Calculated properties

When Ca2Pt2Al (001) (No. 15) (terminated by half a layer of Al, with Ca beneath) is calculated with DFT (r2SCAN), the work function Φ is 3.10 eV.

We ran hybrid DFT (HSE06) on Sr2VMoO6 (No. 65) and found that its calculated bandgap is 0.61 eV.

When Cs4Re6(CN)4S9 (100) (No. 2) (terminated by 2 N, with 2 Cs beneath) is calculated with r²SCAN+rVV10, the Δz of surface N (positive away from the slab center) is -0.03 Å.

When a random substitutional alloy of HfO1.958Se0.042 (No. 14) is calculated with hybrid DFT (HSE06), the calculated bandgap is 4.31 eV.

When Sr3Co2O7 (No. 139) is calculated with r²SCAN+U, the Sr-4d N(EF) per eV per Sr atom is 0.003, the Co-3d N(EF) per eV per Co atom is 0.087 and the O-2p N(EF) per eV per O atom is 0.099.

When CePdAs (No. 194) is calculated with DFT (r2SCAN), the volume-normalized absorption cross section of a small nanosphere in water (400–700 nm) is 13 μm²/μm³ and the volume-normalized absorption cross section of a small nanosphere in water (700–1350 nm) is 1.7 μm²/μm³.

When Ca2Os2I (No. 194) is calculated with r²SCAN+rVV10, the unscreened free-electron (Drude) plasma energy is 2.25 eV, the minimum principal-axis bare plasma energy ħω_p,min is 0.12 eV, the lowest-energy plasmon is 14.59 eV, the total solar absorptance of an opaque surface is 61 %, the fraction of daylight transmitted by a 10-nm-thick film is 57 % and the width of the hyperbolic region is 0.00 eV.

We ran DFT (r2SCAN) on YAl3Ge3 (No. 148) and found that its bulk modulus B0 is 67 GPa.

When a TiB2(0001) [P6/mmm]/GeF2(101) [P212121] junction is calculated with r²SCAN+rVV10 (remark: this method failed a lab check: work of separation), the work of separation is 3.81 J m⁻².

We ran BEEF-vdW on ZnSnSb2 (No. 122) (under uniaxial strain of -1.5% in the [100] direction) and found that its strain energy per atom is 0.862 meV per atom and its longitudinal stress in uniaxial tension (+) or compression (−) is -0.540 GPa.

When MgS (No. 216) is calculated with r²SCAN+rVV10, the formation enthalpy is -1.64 eV per atom. In experiments on MgS (rock-salt, Fm-3m), the formation enthalpy is -351 kJ/mol (298 K).

When a Ta interstitial (Ta_i) in monoclinic HfO2 is calculated with hybrid DFT (HSE06), the ε(+/2+) − Ev is 4.14 eV, the Ec − ε(+/2+) is 1.58 eV, the ε(0/+) − Ev is 4.58 eV, the Ec − ε(0/+) is 1.13 eV, the ε(-/0) − Ev is 4.98 eV and the Ec − ε(-/0) is 0.73 eV.

When La2NiPt3P4 (No. 115) is calculated with DFT (r2SCAN), the La-5d N(EF) per eV per La atom is 0.22, the La-4f N(EF) per eV per La atom is 0.064, the Ni-3d N(EF) per eV per Ni atom is 0.66, the Pt-5d N(EF) per eV per Pt atom is 0.21 and the P-3p N(EF) per eV per P atom is 0.23.

When a-Sn17.4In6.7W6Zn3.4O66.4 is calculated with r²SCAN+rVV10 (remark: a learned potential made the glass), the harmonic vibrational heat capacity per unit mass at 100 K is 0.161 J/(g K), the harmonic vibrational heat capacity per unit mass at 150 K is 0.232 J/(g K), the harmonic vibrational heat capacity per unit mass at 200 K is 0.287 J/(g K), the harmonic vibrational heat capacity per unit mass at 250 K is 0.329 J/(g K), the harmonic vibrational heat capacity per unit mass at room temperature is 0.359 J/(g K) and the harmonic vibrational heat capacity per unit mass at 400 K is 0.400 J/(g K).

When TaAlGe (Cmcm) is calculated with hybrid DFT (HSE06), the calculated bandgap is 0.00 eV.

When tetragonal TlS (I4/mcm) is calculated with r²SCAN-L, the mean atomic volume is 27.0 Å³/atom. Measurements on TlS (I4/mcm) find a volume of 25.76 Å³/atom (diffraction).

We ran r²SCAN+rVV10 on Na4Sc3PaTe8 (No. 166) and found that its magnetic moment is 0.02 μ_B/atom.

We ran DFT (r2SCAN) on KCd2InSe4 (No. 121) and found that its frequency of the lowest Γ-point optical mode (negative values denote imaginary frequencies) is 40.80 1/cm.

We ran DFT (r2SCAN) on Li2CdSiS4 (Pmn21) (at 600 K) and found that its third-order force as a percentage of the second-order force for classical thermal displacements is 29, its Γ_4ph as a percentage of Γ_total for heat-carrying phonons is 20 and its percentage of κ_lat carried by phonon coherences is 9.

When Mg5Ag4Ge (P4/mmm) is calculated with DFT (r2SCAN), the Ag 4d orbital occupancy per atom is 9.9, the centre of gravity of the occupied Ag 4d states with respect to the Fermi energy is -5.43 eV, the Ge 4s orbital occupancy per atom is 1.8, the centre of gravity of the occupied Ge 4s states with respect to the Fermi energy is -8.30 eV, the Ge 4p orbital occupancy per atom is 3.7 and the centre of gravity of the occupied Ge 4p states with respect to the Fermi energy is -3.04 eV.

We ran DFT (r2SCAN) on CoAl (015) (No. 74) and found that its E_surf is 2.27 J m⁻².

We ran r²SCAN+rVV10 on amorphous Si62B26Li12 oxide (remark: a learned potential made the glass) and found that its high-frequency relative permittivity (ε∞) is 2.28 and its static relative permittivity is 4.56.

We ran DFT (r2SCAN) on ScMg3In4 (No. 139) and found that its unscreened free-electron (Drude) plasma energy is 5.60 eV, its minimum principal-axis bare plasma energy ħω_p,min is 5.20 eV, its lowest-energy plasmon is 11.92 eV, its LSPR quality factor −ε′/ε″ (λ = 633 nm) is 0.48, its total solar absorptance of an opaque surface is 28 % and its fraction of daylight transmitted by a 10-nm-thick film is 14 %.

When Be2GaPN4 (No. 121) is calculated with hybrid DFT (HSE06), the electron Fermi-surface complexity factor calculated with the HSE06 hybrid functional is 1, the effective mass m* of electrons along the axis of smallest mass from the HSE06 hybrid functional is 0.32 m0, the HSE06 electron effective mass along the heaviest direction is 0.51 m0, the minimum same-k energy spacing from the lowest conduction band to the next near the conduction band minimum in HSE06 is 1.67 eV, the assured electron complexity factor (HSE06) is 1 and the assured DOS mass md* for electrons from HSE06 is 0.37 m0.